With r2SCAN+rVV10, we obtain for amorphous Ge–Te–Se (19 at.% Ge, 73 at.% Te and 8 at.% Se) (remark: a learned potential made the glass) a specific heat capacity in the harmonic approximation at 100 K of 0.176 J g⁻¹ K⁻¹, a specific heat capacity in the harmonic approximation at 150 K of 0.197 J g⁻¹ K⁻¹, a specific heat capacity in the harmonic approximation at 200 K of 0.206 J g⁻¹ K⁻¹, a specific heat capacity in the harmonic approximation at 250 K of 0.211 J g⁻¹ K⁻¹, a specific heat capacity in the harmonic approximation at 300 K of 0.214 J g⁻¹ K⁻¹ and a specific heat capacity in the harmonic approximation at 400 K of 0.216 J g⁻¹ K⁻¹.
Calculations on Ni₅Pd (Cmmm, #65) with r²SCAN yield a product of resistivity and electron mean free path along the least favourable axis of 6.05 ×10⁻¹⁶ Ω m² and a spin polarization P of the electric current of 24 %.
With r²SCAN, we obtain for the neutral F vacancy (V_F) in AgCuF₃ (P1̄, #2) (2i site at (0.19, 0.27, 0.96), F-rich conditions) a defect formation energy (no ionic relaxation) of 3.96 eV and a total moment difference (final − initial) of 1 μB.
With r²SCAN, we obtain for La₃B₄ (Immm, #71) a density of states at the Fermi level of 0.53 per eV per atom.
With r2SCAN+rVV10 with HSE06 band edges, we obtain for Nb(111) on KNO₃(112̄0) (remark: this method failed a lab check: a barrier's change between two metals on one substrate) a barrier height Φ_Bn of 1.29 eV and a barrier height Φ_Bp of 3.76 eV.
Calculations on RbBiClF₃ (C2/m, #12) with r²SCAN yield an occupation n_4p per Rb atom of 6.0, a DOS-weighted average of E − E_VBM over occupied Rb 4p states of -8.03 eV, an occupation n_6s per Bi atom of 1.8, a DOS-weighted average of E − E_VBM over occupied Bi 6s states of -7.67 eV, an occupation n_6p per Bi atom of 1.1 and a DOS-weighted average of E − E_VBM over occupied Bi 6p states of -3.48 eV.
Calculations on Na₃MnTi₂S₆ (P1̄, #2) with r²SCAN yield an electron effective mass m_n* (density of states) of 2.7 m₀, an effective conduction band density of states (300 K) of 1.1e+20 cm^-3, a gap to the next-higher conduction band in the same spin channel of 0.05 eV, a hole eff. mass of 2.6 m₀, a density of states effective mass of holes of 6.9 m₀ and an effective density of states in the valence band at 300 K of 4.6e+20 cm^-3.
Calculations on CaMgSnO4 (Imma) (at 600 K) with r²SCAN yield a κ_L ∥ a (within one 100 nm grain) of 2.7 W/mK, a lattice thermal conductivity along the b axis within a single 100 nm grain of 4.3 W/mK and a c-axis κ_ph within one 100 nm crystallite of 2.8 W/mK.
With r2SCAN+rVV10, we obtain for MoSn₃As₆ (C2/m, #12) a formation energy from the elements of -0.07 eV per atom.
With rev-vdW-DF2, we obtain for Pb₂Sn₂As₃ (R3̄m, #166) a formation energy from the elements of -0.09 eV per atom.
With HSE06, we obtain for a substitutional Se impurity at the S site (Se_S) (2-fold site) in NaH₂S₂O₄ (C2, #5) (sublattice concentration 1/8) a lattice parameter a of 15.34 Å, a cell parameter along the b axis of 6.427 Å, a c of 5.395 Å, an avg. dopant–NN distance (2 neighbors) of 2.211 Å and a relative variation of the volume per atom of 1.040 %.
With r²SCAN, we obtain for La₂Ag₂Ga (C2/m, #12) an unscreened Drude plasma frequency ħω_p of 2.39 eV, a lowest principal unscreened plasma frequency of 2.00 eV, a first (lowest) plasmon energy of 11.44 eV, a −ε′/ε″ (633 nm) of 0.46, a solar energy absorption of an opaque layer of 40 % and a T_vis of a 10 nm film of 33 %.
Calculations on K₃LiNiO₄ (C2/c, #15) with r2SCAN+U yield a calculated bandgap of 0.57 eV.
With r²SCAN, we obtain for La₃Au₄Ga₄ (Immm, #71) a lightness in the CIE L*a*b* color space of 77, a CIELAB red-green coordinate a* of -2, a CIELAB b* of 5 and a CIELAB chroma C* of 6.
With HSEsol+SOC, we obtain for Pd₂AuZn₆ (P6̄2m, #189) a calculated bandgap of 0.00 eV.
Calculations on MgHfO₃ (magnesium hafnate) (R3c, #161) with DD-r2SCANH with spin-orbit coupling yield a calculated bandgap of 8.14 eV.
Calculations on Sr₂Pt₂Sb (Immm, #71) with r2SCAN+rVV10 yield a V_zz at the Sr nucleus of -5.24 ×10²¹ V/m², a strontium electric field gradient (EFG) asymmetry parameter of 0.89, a magnitude of the Sr quadrupole coupling constant of 38.7 MHz, a highest zero-field quadrupole resonance frequency of the Sr nuclei of 6.01 MHz, a V_zz at the Sb nucleus of -20.4 ×10²¹ V/m² and an antimony electric field gradient (EFG) asymmetry parameter of 0.17.
With r²SCAN, we obtain for the (100) facet of Sc₂MgGa₂ (P4/mbm, #127) a work function Φ of 3.87 eV.
Calculations on La5Ag3 (P63/mcm) with r²SCAN yield an unscreened Drude plasma frequency ħω_p of 2.20 eV, a lowest principal unscreened plasma frequency of 1.68 eV, a first (lowest) plasmon energy of 10.48 eV, a −ε′/ε″ (633 nm) of 0.76, a solar energy absorption of an opaque layer of 33 % and a T_vis of a 10 nm film of 33 %.
Calculations on Zn₄AtI₇ (Cm, #8) with r2SCAN+rVV10 yield a theoretical density of 5.849 g/cm^3, a mean distance to the closest neighbouring atom of 2.841 Å, a lattice parameter a of 28.07 Å, a cell parameter along the b axis of 4.054 Å, a c of 7.006 Å and a ∠(a, c) of the conventional cell of 104.4 degrees.
With HSE06, we obtain for Cs2Se2O5 (Cm) a calculated smallest direct gap of 5.12 eV and a calculated energy gap including spin-orbit interaction of 4.92 eV.
Calculations on NaBaP₃O₉ (P2₁2₁2₁, #19) with rVV10 yield a formation energy from the elements of -2.49 eV per atom.
With r2SCAN with HSE06 band edges, we obtain for a substitutional Te impurity at the Bi site (Te_Bi) in Hf₃Ni₄Bi₄ (I4̄2m, #121) (Wyckoff position 4c at (0, 0.5, 0), growth conditions giving the defect its lowest formation energy) (remark: further charges may be stable) a defect formation energy at the valence band maximum (q = +1) of -0.02 eV and a defect formation energy at the valence band maximum (q = 0) of 0.53 eV.
With r2SCAN+rVV10, we obtain for C₁₅H₁₉AuClN₃O (P2₁, #4) an avg. Bader charge (N) of -0.99 e, an avg. Bader charge (H) of 0.05 e, an avg. Bader charge (Au) of 0.24 e, an avg. Bader charge (C) of 0.23 e, an avg. Bader charge (O) of -1.19 e and an avg. Bader charge (Cl) of -0.58 e.
With r2SCAN with HSE06 band edges, we obtain for a substitutional Al impurity at the Ti site (Al_Ti) in ZrTiO₄ (zirconium titanate) (P2/c, #13) a (+/0) donor level above the valence band of 0.87 eV, a (+/0) donor level below the conduction band of 3.87 eV, a (0/-) acceptor level above the valence band of 1.00 eV and a (0/-) acceptor level below the conduction band of 3.75 eV.
With PBEsol, we obtain for In₃GaAl₂As₆ (Cm, #8) a wavenumber of the lowest-lying optical phonon at the Brillouin zone centre (negative if imaginary) of 44.01 1/cm, an optical absorption threshold at 10 per micron of 1.756 eV, a R(589 nm) of 42.61 %, a RI at 589 nm of 4.343, an extinction coefficient at 589 nm of 1.312 and a RI at 193 nm of 0.995.
Calculations on Ni₃Cu₇ (Cm, #8) with PBEsol yield a lattice parameter a of 15.34 Å, a cell parameter along the b axis of 2.479 Å, a c of 5.961 Å, a theoretical density of 9.380 g/cm^3, a mean distance to the closest neighbouring atom of 2.468 Å and a ∠(a, c) of the conventional cell of 104.1 degrees.
Calculations on TlMgIO₆ (P312, #149) with r²SCAN yield an energy offset between the first and second valence bands of 0.03 eV.
With derived from AMSET without the carriers' screening of phonons (r2SCAN's bands fitted to HSE06's, with spin-orbit coupling), and from the phonons' Boltzmann equation (r2SCAN), we obtain for chalcopyrite LiGaTe2 (I-42d) an n-type zT_max at 600 K with κ_lat extrapolated from 300 K of 0.261.
Calculations on BaYMn₂O₅ (P4/mmm, #123) with r2SCAN+U yield a magnetic moment per atom of 0.00 μ_B/atom. In the lab, BaYMn2O5 (P4/nmm) shows a saturation moment per atom of 0.1056 μB (powder, magnetization).
With r2SCAN+rVV10 with HSE06 band edges, we obtain for P vacancy in Cd2Sn2AsP3 (C2) (site 4c at 0.25 0.26 0.74) (remark: further charges may be stable) a (0/-) acceptor level above the valence band of 0.72 eV and a (0/-) acceptor level below the conduction band of 0.24 eV.
Calculations on Tc₆PdPt (P6̄m2, #187) with r²SCAN yield a calculated energy gap including spin-orbit interaction of 0.00 eV.